- Ga2Sr2S5 in Pbca, (001)-oriented surface, terminated by half a plane of Sr over half a plane of Sr and S: DFT-r2SCAN empty surface states below conduction bottom 0.19 eV, tensile surface stress averaged over directions 0.0 N/m
- amorphous H12O10Si78 (mass density 2.380 g cm⁻³): r2SCAN+rVV10 (remark: a learned potential made the glass) Cahill-Pohl minimum thermal conductivity at 300 K 1.1 W/(m K), Cahill-Pohl minimum thermal conductivity at high temperature 1.3 W/(m K), longitudinal speed of sound 7.38 km/s, transverse speed of sound 4.13 km/s
- AuNiV3 in I4mm: DFT-r2SCAN field gradient Vzz (Ni) -3.09 ×10²¹ V/m², field gradient's asymmetry (Ni) 0.12, quadrupole coupling size (Ni) 12.1 MHz, highest NQR line (Ni) 6.07 MHz
- ordered VW2.5Mo0.5 in Pbam: DFT-r2SCAN mean interband ε2 from 800 to 2500 nm 33
- Cd2Pb3S3Te2 in R3m, +3% [1-100] uniaxial strain: DFT-r2SCAN volume 27.5 Å³/atom
- B7N5P2 in R3m: TASK density of states within about 0.4 eV of the Fermi level 0.048 states/eV per atom
- InNb3 in P4/mmm, (110)-oriented surface, 7.2 Å thick: HSE12s (remark: doubtful: it includes the strain energy of another functional's geometry) surface energy 2.06 J/m2
- AgCuHgGeSe4 in I-4: HSE06 + SOC electron mass in the lightest direction 0.062 m_e, electron mass in the heaviest direction 0.067 m_e, electron density of states mass 0.056 m_e, effective density of conduction states at 300 K 3.4e+17 per cm³, hole mass 0.67 m_e, hole mass in the lightest direction 0.62 m_e
- InN: DFT (LDA) volume 15.3 Å³/atom; vs experimental value: volume = 15.39 Å³/atom (diffraction)
- BiSnBa2As in P21/m, temperature: 300 K: r2SCAN+rVV10 cubic forces at classical thermal displacements percent of harmonic 22, four phonon percent of heat carrying phonons scattering 20, tunnelling percent of conductivity 18
- Sb(0001)/TlF(100) stack: r2SCAN+rVV10 shortest distance across 3.69 Å, interface dipole 0.23 eV
- Zn2SrO3 in Cmc21: DFT-r2SCAN energy of formation -2.07 eV/atom
- VIr on AlAs(001): DFT-r2SCAN interface energy 1.07 J/m²
- AmNTe in P4/nmm: rVV10 density 10.13 g/cm³, mean distance to the nearest neighbour 2.641 Å, lattice constant a 3.995 Å, mean distance from the Am site to its 4 nearest neighbours 2.284 Å
- GaCuPt6 in P4/mmm: DFT-r2SCAN mean Bader basin volume (Pt) 16.2 Å³, mean Bader basin volume (Cu) 10.0 Å³, mean Bader basin volume (Ga) 10.0 Å³
- orthorhombic VInO4: a photodiode's simulation (drift-diffusion, with HSE06's gap and AMSET on r2SCAN's bands) photodiode bandwidth 0.68 GHz, bandwidth-efficiency product 0.67 GHz, saturation current density 86.0 A/cm², quantum efficiency at 248 nm 99 %
- Cl as an interstitial at the interface of NiGe(212) on Ge(001), 1.55×10¹⁴ per cm²: DFT-HSE06 (remark: another sort of site lies lower; an idealized interface; the same calculation in r2SCAN failed its lab check) electron barrier 0.46 eV, hole barrier 0.28 eV
- Mg2BaAs2 in I4/mmm: MS2 volume 25.5 Å³/atom
- AuAg2In in I4/mmm: DFT-PBEsol density of states within about 0.4 eV of the Fermi level 0.291 states/eV per atom
- MgSiP2 in Pna21, Al on Mg's site, in the growth that favours it most: r2SCAN with HSE06 band edges formation energy with Fermi level at valence band top (charge +1) -1.00 eV, formation energy with Fermi level at valence band top (charge 0) 1.27 eV
- SrVP2O8 in P-1: r2SCAN+U effective density of valence states at 300 K 2.2e+20 per cm³, distance to the next valence band of its spin 0.11 eV, distance to the valence top of the other spin 0.43 eV
- NiCaF4 in I4/mcm: r2SCAN+U energy of formation -3.20 eV/atom
- C6H6AgNO3S in P21/c, V_H, Wyckoff 4e, x = 0.13, y = -0.01, z = 0.61: DFT-HSE06 (remark: further charges may be stable) transition level above valence band (0/-1) 1.96 eV, transition level below conduction band (0/-1) 2.26 eV
- KCuPO4 in Cmce: DFT-HSE06 calculated band gap 3.97 eV
- U2N2Te in I4/mmm, +3.6% shear, axes [100] and [001]: DFT-PBEsol density of states within about 0.2 eV of the Fermi level 1.451 states/eV per atom, spin polarisation near the Fermi level 97.91 %, largest spin moment on one atom 1.458 μB, energy relative to the unstrained cell 2.820 meV/atom, shear stress 1.375 GPa
- Mg3Rb4H10 in Cmce, V_Rb, 8f site, fractional coordinates 0, 0.24, 0.1: r2SCAN with HSE06 band edges transition level above valence band (+1/-1) 1.69 eV, transition level below conduction band (+1/-1) 2.78 eV
- CuPt-ordered Ga0.5Al0.5As in R3m: r2SCAN shifted to the HSE06 gap calculated onset above band gap 0.06 eV, onset of direct absorption at 10 per μm 3.02 eV, direct absorption at 589 nm 2.7 per μm, efficiency of an ideal solar cell 0.5 μm thick by direct absorption 25.4 %
- ZnCd2Hg2Te5 in I-4m2: r2SCAN and r2SCAN+rVV10 static permittivity 14.7
- ReTaSi in P-62m: DFT-r2SCAN mean Bader basin volume (Ta) 13.1 Å³, mean Bader basin volume (Re) 17.9 Å³, mean Bader basin volume (Si) 13.2 Å³
- cubic Rb2GeF6: DFT-r2SCAN volume 17.1 Å³/atom; vs experimental value: Rb2GeF6 (P63mc): volume = 16.35 Å³/atom (diffraction)
- ZrInF5 in P21/c: DFT-r2SCAN hole Frohlich coupling 15.0, mean longitudinal polar phonon 32 meV
- Ta2O5 in C2/m, CB electrons: r2SCAN + SOC highest power factor over relaxation time (300 K) 11 ×10¹⁰ W/(m K² s), highest power factor over relaxation time (600 K) 35 ×10¹⁰ W/(m K² s), highest power factor over relaxation time (900 K) 60 ×10¹⁰ W/(m K² s)